DFT results

GaAl3O6 in No. 148 by DFT (r2SCAN) => electronic band gap at 300 K from the r2SCAN meta-GGA 4.92 eV; vs experiment: GaAl3O6 (alloy, R-3c): band gap = 7.88 eV (film, XPS energy-loss onset)